| formula | symmetry | case | method | result | observed |
|---|---|---|---|---|---|
| cubic Mg3As2 | Ia-3 | O_As defect, Wyckoff position 24d at (0.27, 0, 0.25) | hybrid DFT (HSE06) | (+/0) thermodynamic transition level above the valence band edge 1.63 eV; (+/0) thermodynamic transition level below the conduction band edge 0.42 eV; (0/−) thermodynamic transition level above the valence band edge 1.72 eV; (0/−) thermodynamic transition level below the conduction band edge 0.33 eV | - |
| CdGaSbS(11-20) slab | R3m | - | HSE06, as a correction to r2SCAN+rVV10 | surface HSE06 ionisation potential (IP) 4.98 eV; surface EA (HSE06) 4.01 eV | - |
| lithium platinum oxide Li2PtO3 | C2/m | holes | HSE06 + SOC | thermoelectric power (TEP) at 900 K with doping of 1e+18 per cubic centimetre 856 μV K⁻¹; thermoelectric power (TEP) at 900 K with doping of 1e+19 per cubic centimetre 657 μV K⁻¹; thermoelectric power (TEP) at 900 K with doping of 1e+20 per cubic centimetre 459 μV K⁻¹; thermoelectric power (TEP) at 900 K with doping of 1e+21 per cubic centimetre 258 μV K⁻¹ | - |
| sodium rhodium iridium sulfide Na4Rh3IrS8 | R-3m | - | DFT (r2SCAN) | principal EFG component V_zz at the Rh site 3.54 ×10²¹ V/m²; η_Q(Rh) 0.10 | - |
| Fe7Co intermetallic | Immm | - | DFT (r2SCAN) | elastic stiffness constant C11 249 GPa; elastic stiffness constant C12 146 GPa; elastic stiffness constant C13 154 GPa; elastic stiffness constant C22 295 GPa; elastic stiffness constant C23 93.6 GPa; elastic stiffness constant C33 295 GPa | - |
| bismuth oxide BiO2 | C2/c | uniaxially strained by +3% along [001] | DFT (LDA) | calculated minimum direct band gap 1.239 eV | unstrained BiO2 (C2/c): optical gap 2.0 eV (at an unstated temperature) |
| PbZrSiO5 | C2/c | - | r2SCAN + SOC | VB spin splitting 0.00 meV; valence-band spin-splitting coefficient α 0.00 eV Å; spin-orbit-induced spin splitting in the conduction band 0.00 meV; coefficient α of the linear-in-k spin splitting in the conduction band 0.00 eV Å | - |
| Cu2GeSe3 | Cc | - | GW (G₀W₀@HSE06) | spectral weight of the quasiparticle peak at the VBM 0.71; QP renormalization factor Z_CBM 0.74 | - |